Q: What does r2SCAN+rVV10 give for Cr2SbTe6 [P-31m]?
A: The compression modulus is 48 GPa.

Q: What does MACE-MPA-0 (machine-learned potential) give for trigonal Ni2Sn3 [P-3m1]?
A: The compression modulus is 81 GPa.

Task: estimate the r²SCAN result for tetragonal ScCoNiSi2 [I-4m2].
Answer: compression modulus 155 GPa

Q: What does r²SCAN give for Ta10W [C2/m]?
A: The compression modulus is 211 GPa.

Task: estimate the r²SCAN result for monoclinic Ca4PtAg3 [Pm].
Answer: compression modulus 45 GPa

Task: estimate the SevenNet-l3i5 (machine-learned potential) result for trigonal KIrTe2 [P-3m1].
Answer: compression modulus 43 GPa

Task: estimate the r²SCAN result for tetragonal BaAg3In4 [P4/mmm].
Answer: compression modulus 52 GPa

Task: estimate the r2SCAN+rVV10 result for monoclinic BaGeTe3 [C2/m].
Answer: compression modulus 25 GPa

Q: What does r²SCAN give for tetragonal CrPt2Ga [P4/mmm]?
A: The compression modulus is 194 GPa.

Q: What does r2SCAN+U give for monoclinic NiMnV2O7 [C2]?
A: The compression modulus is 117 GPa.

Task: estimate the r²SCAN result for V3ZnN [Cmcm].
Answer: compression modulus 168 GPa

Q: What does r²SCAN give for YPdZnSi2 [I-4m2]?
A: The compression modulus is 123 GPa.

Task: estimate the MACE-MPA-0+D3(BJ) (machine-learned potential) result for BaSrCa2P2O [I4mm].
Answer: compression modulus 60 GPa

Task: estimate the r²SCAN result for ferroelectric KH2PO4.
Answer: compression modulus 29 GPa
In experiments on KH2PO4 (tetragonal, I-42d), the bulk modulus is 27 GPa (298 K, Reuss value from single-crystal elastic constants).

Q: What does r2SCAN+rVV10 give for monoclinic CdSnSbAs [Cc]?
A: The compression modulus is 51 GPa.

Q: What does r2SCAN+rVV10 give for C16H36Ag2N4O5 [C2]?
A: The compression modulus is 14 GPa.

Task: estimate the r²SCAN result for irarsite (IrAsS) [P213].
Answer: compression modulus 182 GPa

Task: estimate the r²SCAN result for tetragonal Ti2WSi2 [P4/mbm].
Answer: compression modulus 192 GPa

Q: What does r²SCAN give for Ba6Ag2In [Immm]?
A: The compression modulus is 15 GPa.

Q: What does r²SCAN give for zircon-type ThSiO4?
A: The compression modulus is 177 GPa.

Task: estimate the r2SCAN+U result for orthorhombic VO [Pmmn].
Answer: compression modulus 180 GPa

Q: What does GGA-PBEsol give for tetragonal ordered Mg0.2Cd0.8Te [I-4]?
A: The compression modulus is 40 GPa.

Task: estimate the PET-OMat-S (machine-learned potential) result for tetragonal Na2MgZnAs2 [P-4m2].
Answer: compression modulus 40 GPa

Task: estimate the SevenNet-l3i5 (machine-learned potential) result for tetragonal BiInO2S [P4mm].
Answer: compression modulus 80 GPa

Q: What does r²SCAN give for Pd2Si [Fm-3m]?
A: The compression modulus is 175 GPa.

Task: estimate the r²SCAN result for hexagonal SrMg3Ag2 [P6/mmm].
Answer: compression modulus 43 GPa

Task: estimate the r2SCAN+rVV10 result for yellow-phase RbSnI3 [Pnma].
Answer: compression modulus 17 GPa

Task: estimate the MACE-MPA-0 (machine-learned potential) result for hexagonal CsSnSb [P6_3mc].
Answer: compression modulus 18 GPa

Q: What does r²SCAN give for Ti4CoNiP2 [Pm]?
A: The compression modulus is 175 GPa.

Q: What does r²SCAN give for rhombohedral Ba3LaAl8 [R3m]?
A: The compression modulus is 50 GPa.

Task: estimate the HSE06+D3 result for Ta4AlC3 MAX phase.
Answer: compression modulus 278 GPa
Experiment gives it a bulk modulus of 261 GPa (powder, anvil cell compression).

Task: estimate the r²SCAN result for TiIrPdZn [I-4m2].
Answer: compression modulus 209 GPa